* KLiRu2O8 (C2/m): r2SCAN principal EFG component Vzz at the K site -2.68 ×10²¹ V/m², electric field gradient asymmetry η at the potassium nucleus 0.07, K NQCC (absolute value) 3.90 MHz, highest K NQR frequency 1.95 MHz, principal EFG component Vzz at the Li site -0.05 ×10²¹ V/m², electric field gradient asymmetry η at the lithium nucleus 0.85
* barium tin sulfide BaSnS₂ (Pnma, no. 62): HSE06 calculated energy gap 1.90 eV; vs experiment: BaSnS2 (monoclinic, P21/c): band gap 2.4 eV
* barium platinum oxide Ba₈PtO₂ (C2/m, no. 12): r2SCAN+rVV10 average volume per atom 49.0 Å³ per atom
* Zr-Ag-Al compound Zr₂AgAl₃ (R-3m, no. 166): r2SCAN modulus of rigidity (G) 78.0 GPa, Young modulus 193 GPa, lateral contraction ratio ν 0.24, density 5.74 g/cc, bulk modulus 121 GPa, Ranganathan–Ostoja-Starzewski anisotropy index 0.06
* La-Rh-Pd compound LaRhPd (Imma, no. 74), (001)-oriented surface, terminated by a half-occupied layer of La, with 2 Pd beneath: r2SCAN work function Φ 3.34 eV
* OPb₄S₃ (Pm, no. 6): rVV10 maximum zone-centre vibrational frequency of the computational cell 316.5 1/cm
* Pt-Cu-Zn compound PtCu₂Zn₆ (P-3m1, no. 164): r2SCAN principal EFG component Vzz at the Cu site -0.21 ×10²¹ V/m², electric field gradient asymmetry η at the copper nucleus 0.00, Cu NQCC (absolute value) 1.10 MHz, highest Cu NQR frequency 0.549 MHz
* lanthanum platinum tin silicide La₂Pt₆SnSi (Pmmn, no. 59): r2SCAN density of states at the Fermi level with spin-orbit coupling 0.55 per eV per atom
* a-HfO₂–Lu₂O₃ (84.4 mol% HfO₂, 15.6 mol% Lu₂O₃): r2SCAN with HSE06's shift (remark: a learned potential made the glass) calculated band gap energy by the Tauc method 5.468 eV, n (λ = 633 nm) 2.056
* Cl₂HgIRb (Pmmn, no. 59): r2SCAN+rVV10 shifted to the HSE06 gap direct absorption onset at α = 1 μm⁻¹ 3.41 eV, calculated absorption edge offset above Eg 0.08 eV, direct absorption onset at α = 10 μm⁻¹ 4.06 eV, direct optical absorption coefficient α at λ = 589 nm 0.00 per μm, limiting efficiency of a 0.5-micrometre-thick solar cell based on the direct absorption spectrum 1.6 %
* a-In₂O₃–HfO₂ (83.5 mol% In₂O₃, 16.5 mol% HfO₂): r2SCAN+rVV10 (remark: a learned potential made the glass; this method failed its lab check; its conductivities tend to be low) κAF at room temperature 0.822 W/m·K, thermal diffusivity D at room temperature 0.326 mm²/s
* BaNbO₆SrZr (F-43m, no. 216): HSE06 N(E) within ~0.2 eV of EF 0.191 states/eV per atom
* cubic TiRu(110)/orthorhombic CaTiO₃(100) contact: r2SCAN+rVV10 with HSE06 band edges (remark: this method failed a lab check: a barrier's change between two metals on one substrate) n-type Schottky barrier 0.199 eV, p-type Schottky barrier 3.73 eV
* Mg-Zn-Sn compound Mg₃Zn₈Sn (P3m1, no. 156): r2SCAN C11 111 GPa, C12 55.7 GPa, C13 53.8 GPa, C33 103 GPa, C44 18.1 GPa, C14 0.8 GPa
* 1L PtTe₂ contacted by Re(0001): r2SCAN+rVV10 with HSE06 band edges (remark: this method failed a lab check: a barrier's change between two contacts, against spectra) n-type Schottky barrier 0.891 eV, p-type Schottky barrier -0.240 eV
* ordered AlSe₀.₅S₀.₅ (Cmmm, no. 65), SL with (m, n) = (1, 1): PBE0 calculated energy gap 1.70 eV
* SrRh4Si4 (P42/nmc): r2SCAN real permittivity ε′ at 633 nm 2.1, imaginary part of the dielectric function at 633 nm 15
* As₄Ga₄InSb (Cm, no. 8), neutral Ga monovacancy (site 3 of 4), supercell size: 30 atoms: r2SCAN average outward displacement of the defect's nearest neighbors -0.173 Å, maximum host-atom displacement 0.310 Å
* W2B (I4/mcm): PBEsol+DMFT at 600 K with a fixed double counting spectral weight on magnetic ions normalised to the total at the poorer edge of the DMFT energy gap, assigned 0 if there is no gap or a broad band sets it 0.00 %
* Ca-Li-Sc-In compound CaLiScIn (F-43m, no. 216), in the CaMgScIn lattice: HSE06 wavenumber of the lowest-lying optical phonon at the Brillouin zone centre (negative if imaginary) 124.2 1/cm
* La-Ag compound LaAg₁₂ (I4/mmm, no. 139): r2SCAN (remark: metallic, and in good metals electrons carry most of the heat) B/G 3.52, longitudinal acoustic velocity 3.63 km s⁻¹, vt 1.65 km s⁻¹, average sound speed v_avg 1.86 km s⁻¹, Debye temperature TD 207 K, minimum lattice contribution to the thermal conductivity 0.54 W/m·K
* Y-Rh-Sn compound Y₃RhSn₃ (C2/m, no. 12): r2SCAN C44 52.1 GPa, C55 32.4 GPa, C66 36.6 GPa, C15 -0.2 GPa, C25 2.7 GPa, C35 3.9 GPa
* sodium antimonide NaSb (P2₁/c, no. 14): r2SCAN formation energy from the elements -0.46 eV per atom; vs experiment: formation enthalpy -66.11 kJ/mol (selected value of Hultgren et al.)
* LiNbO3-type manganese metastannate(11-23) surface: r2SCAN+U surface energy γ 1.19 J/m²
* C₃₀H₃₀N₂O₁₆Tm₂ (P-1, no. 2): r2SCAN+rVV10 me* at 5° from [11−1] 24 m0
* strontium palladium fluoride SrPd₂F₁₁ (I4/mcm, no. 140): r2SCAN magnetic ordering (Curie) temperature 52 K, mean-field estimate of the ordering temperature 95 K, Curie–Weiss θ 95 K, magnon band width 154 meV
* AsTeY (Pnma, no. 62): r2SCAN average volume per atom 25.5 Å³ per atom
* Y-Rh-Sn compound Y₃Rh₂Sn₄ (C2/m, no. 12): r2SCAN unscreened Drude plasma frequency ħω_p 2.77 eV, minimum unscreened plasma energy over polarizations 2.05 eV, lowest plasmon frequency 14.20 eV, total solar absorptance of an opaque surface 49 %, luminous transmittance T_lum for a 10 nm thin film 27 %, hyperbolic bandwidth 0.00 eV
* rubidium silver iron fluoride Rb₃Ag₂FeF₉ (P-3m1, no. 164): HSE06 calculated spin-resolved band gap (one channel) 3.47 eV
* Ta2CoSi2 (C2/m): r2SCAN formation energy from the elements -0.60 eV per atom
* InGaAl2P2Sb2 (P2), -1.2% biaxial strain in the (001) plane: HSE06 calculated direct band gap 0.991 eV, strain energy 2.429 meV/atom, average in-plane normal stress (+ tensile, − compressive) -1.271 GPa
* Ti-Cu-Zn compound Ti₈Cu₃Zn (P4/mmm, no. 123): r2SCAN average volume per atom 15.4 Å³ per atom